First-principles data

Within r²SCAN, trigonal K6 O1 [P3̄m1] is found to have an avg. imaginary dielectric constant from band-to-band transitions (800–2500 nm) of 6.5, an average C_abs/V of a small sphere in water (λ = 700–1350 nm) of 55.7 μm² per μm³ and an average C_abs/V of a small sphere in water (λ = 400–700 nm) of 35.3 μm² per μm³.
orthorhombic O1 Sc4 [Cmce] was studied in r²SCAN, where its ΔE_f equals -1.27 eV/atom.
MgPSe₃/SiH bilayer was studied in HSE06 with r²SCAN's spin-orbit shift, where its calculated E_g(SiH) equals 2.907 eV and its calculated E_g(MgPSe₃) equals 3.039 eV.
Within r²SCAN and r²SCAN+rVV10, trigonal CIPSe (CuInP₂Se₆) [P3̄1c] (remark: has imaginary modes) is found to have an ε_inf of 9.05, a n of 3.01, a birefringence magnitude of 0.802, a reflectivity below the band gap of 0.251, an α_el of 40.7 Å³ per formula unit and a maximum polar-mode LO frequency ω_LO of 440 cm⁻¹.
Within r²SCAN, with HSE06's ε∞, spinel cadmium chromium sulfide [Fd3̄m] is found to have a static dielectric constant of 10.3. When CdCr2S4 (Fd-3m) is measured, the static permittivity is 9.66 (spinel, 79 K).
Within PBEsol+DMFT, LaCuO3 [R-3c] is found to have a max. long-lived d moment (PM state) of 0.106 μ_B, an instantaneous d-shell moment (maximum over sites) of 0.941 μ_B and a quasiparticle mass renormalization of 1.319.
trigonal Ca1 La1 Pd2 Zn2 [P3̄m1] was studied in r²SCAN, where its Ca-3d N(E_F) per eV per Ca atom equals 0.53, its La-5d N(E_F) per eV per La atom equals 1.59, its La-4f N(E_F) per eV per La atom equals 0.092, its Pd-4d N(E_F) per eV per Pd atom equals 0.17 and its Zn-3d N(E_F) per eV per Zn atom equals 0.008.
Within r²SCAN, L10 FeAu is found to have an ε_1 at 633 nm of -10 and an imaginary dielectric function ε_2(633 nm) of 11.
tetragonal Ca1 Ge1 Sn2 [P4/mmm] was studied in r²SCAN, where its ε_1 at 633 nm equals -29 and its imaginary dielectric function ε_2(633 nm) equals 22.
Within r²SCAN + spin-orbit coupling, trigonal Ba1 Mg1 Na2 O8 P2 [P3̄] is found to have a spin splitting of the valence band of 0.00 meV, a valence-band spin-splitting constant of 0.00 eV Å, an energy separation of the spin-split conduction bands of 0.00 meV and a linear spin-splitting coefficient of the conduction band of 0.00 eV Å.
Within r²SCAN+rVV10 with HSE06 band edges, a vacant Sc site (Va(Sc)) in orthorhombic In1 S3 Sc1 [Cmc2₁] (remark: further charges may be stable) is found to have a zero-phonon line (ZPL) for electron capture at q = -2 of 1.40 eV, a Franck–Condon relaxation energy on electron trapping by the -2 charge state of 0.41 eV, a ⟨ħω⟩ (e⁻ capture, initial q = -2) of 31 meV, a lower bound on the Huang–Rhys factor S for electron capture in charge state -2 of 13.4, a configuration-coordinate crossing-point barrier for electron capture by the -2 charge state of 0.59 eV and a PL band maximum ħω_max for radiative capture of a CBM electron in charge state -2 of 0.99 eV.
Within r²SCAN, orthorhombic Ag2 Y1 Zn1 [Cmcm] is found to have a shear modulus of 19.6 GPa, a Young's modulus of 54.3 GPa, a Poisson's ratio of 0.38, a density of 7.58 g/cc, a bulk modulus of 72.3 GPa and a universal anisotropy index A^U of 0.82.
Within r²SCAN, V3GaC [Cmcm] (at 6 GPa) is found to have a length of lattice vector a of 2.953 angstrom, a b of 10.03 angstrom, a lattice parameter c of 7.884 angstrom, a density of 6.673 g/cc, a mean nearest-neighbour (NN) spacing of 2.108 angstrom and a smallest first-neighbour distance of carbon of 1.998 angstrom.
Within PET-MAD-S 1.6+D3(BJ) (machine-learned potential), Ca3WO6 [C2/m] (-1.5% uniaxial strain along [100]) is found to have a strain energy of 1.791 meV per atom and a longitudinal stress in uniaxial tension (+) or compression (−) of -2.941 GPa.
Within r²SCAN, tetragonal Cu1 Ga1 Se4 Si1 [I4̄] (remark: without LO-TO splitting) is found to have a maximum zone-center phonon frequency (no LO-TO splitting) of 413 cm⁻¹.
A vacant Sb site (Va(Sb)) in stibnite (antimony sulfide) (4c site (0.03, 0.25, 0.17)) was studied in r²SCAN+rVV10 with HSE06 band edges, where its no. of unpaired e⁻ (charge +3) equals 0.00, its no. of unpaired e⁻ (charge +2) equals 1, its no. of unpaired e⁻ (charge +1) equals 0.00 and its no. of unpaired e⁻ (charge -3) equals 0.00.
triclinic C₇H₆BFO₃ [P1̄] was studied in r²SCAN+rVV10 (remark: without LO-TO splitting), where its maximum zone-center phonon frequency (no LO-TO splitting) equals 3394 cm⁻¹.
Within r²SCAN, Pb2Gd2O7 [Fd-3m] is found to have a ΔE_f of -2.28 eV/atom.
Within r²SCAN, Mg14MnZn [Amm2] is found to have a total magnetic moment per atom of 0.25 μB/atom.
A (0001)-oriented surface of stumpflite (PtSb) was studied in r²SCAN, where its γ_surf equals 0.68 J/m2.
rhombohedral Cu1 Fe3 Na3 O8 [R3̄m] was studied in HSE, where its calculated lowest direct bandgap equals 0.98 eV.
Within r²SCAN, orthorhombic Pt1 Ta5 [Cmmm] is found to have an average volume per atom of 17.4 A^3/atom.
Within HSE06 + spin-orbit coupling, mobile electrons in matlockite-type barium chloride fluoride [P4/nmm] is found to have a thermoelectric power (TEP) at 300 K with doping of 1e+18 per cubic centimetre of -422 μV K⁻¹, a thermoelectric power (TEP) at 300 K with doping of 1e+19 per cubic centimetre of -230 μV K⁻¹ and a thermoelectric power (TEP) at 300 K with doping of 1e+20 per cubic centimetre of -77 μV K⁻¹.
trigonal Ba3 Ir2 O9 Sr1 [P3̄m1] was studied in GGA-PBEsol, where its DOS near E_F (about ±0.4 eV) equals 0.426 states/eV per atom, its spin polarization around the Fermi energy equals -12.00 % and its highest spin magnetic moment among all atomic sites equals 0.784 μ_B.
Within r²SCAN, tetragonal Ca1 Co2 Ga2 [P4/nmm] is found to have an electric field gradient V_zz at Ca of 0.22 ×10²¹ V/m², a η_Q(Ca) of 0.00, an absolute value of the nuclear quadrupole coupling constant of calcium of 0.222 MHz and a highest pure quadrupole resonance frequency of calcium of 0.048 MHz.
Ag (111)/YTaO₄ (1̄11) (M′-fergusonite type) was studied in r²SCAN+rVV10 with HSE06 band edges, where its electron Schottky barrier equals 1.70 eV.
Within MACE-MPA-0 (machine-learned potential), monoclinic Br1 Cl3 Ga1 Na1 [Cm] (Cm atomic arrangement with 50% mixed pairs) (remark: doubtful: a label or description may not fit the structure that was computed) is found to have an energy per atom referenced to the P1 atomic arrangement of -0.007 meV per atom.
triclinic F4 Mn1 Sn1 [P1̄] was studied in r²SCAN+U, where its electron DOS mass m_de equals 0.68 m₀, its CB effective density of states at 300 K equals 1.4e+19 cm⁻³, its energy separation to the next conduction band of the same spin equals 0.61 eV, its hole effective mass equals 6.3 m₀, its hole DOS mass m_dh equals 11 m₀ and its effective valence band density of states (300 K) equals 8.9e+20 cm⁻³.
Within r²SCAN+rVV10 with HSE06 band edges, PtS (100) covered by YSF (0001) is found to have a valence band offset E_v(YSF) − E_v(PtS) of -0.26 eV and a conduction band offset E_c(YSF) − E_c(PtS) of 1.71 eV.
trigonal Ge3 Sb23 Se43 Ta1 [P3] (spin polarization neglected) was studied in r²SCAN+rVV10, where its density equals 3.85 g/cc and its E_coh equals 3.10 eV/atom.
Within an estimate of Ce³⁺'s light (PBEsol ΔSCF and a learned potential's force constants, scaled to measurement), Li4Sr2CaSi2N6 [C2/m] is found to have an estimated Ce³⁺ 5d→4f emission energy of 2.22 eV.
tetragonal Mn3 Pt12 Ti1 [P4/mmm] was studied in r²SCAN, where its Ti-3d N(E_F) per eV per Ti atom equals 0.41, its Mn-3d N(E_F) per eV per Mn atom equals 0.20 and its Pt-5d N(E_F) per eV per Pt atom equals 0.77.